Simulation summary

Formula; Space group; Case; Theory; Formation enthalpy [eV per atom]; experimental value
Cs9Bi2Mn2Cl7; I4/mmm; -; r2SCAN+rVV10; -1.7; -
YHf2B6; R-3m; -; PET-OMAD-S (machine-learned potential); -0.9; -
CsHBrCl; Ima2; -; r2SCAN+rVV10; -1.4; -
K3BeZn2Sb3; P-62m; -; r2SCAN; -0.5; -
RhSiP3; P21; -; r2SCAN; -0.4; -
CaBi2Se4; I-4m2; -; r2SCAN+rVV10; -0.9; -
La2Ag2O5; Pbam; -; r2SCAN; -2.0; -
KLaZr2O6; Cm; -; r2SCAN; -3.5; -
LuFe2B2; I4/mmm; -; r2SCAN; -0.4; -
CdSb2O4; P2_1/m; -; r2SCAN+D4; -1.4; -
TaNbC; P3m1; -; PBEsol; -0.6; -
RbAgCrO4; P-3m1; -; r2SCAN+rVV10; -1.6; -
CsPaO3; Pm-3m; -; HSE06; -3.2; -
Zr2HfN3; P-3m1; -; MACE-MPA-0 (machine-learned potential); -1.8; -
fischesserite (Ag3AuSe2); -; -; r2SCAN+rVV10; -0.1; formation enthalpy = -77 kJ/mol (at 298 K, by galvanic cell measurements)
CaOCl; R-3m; non-spin-polarized; r2SCAN+rVV10; -2.0; -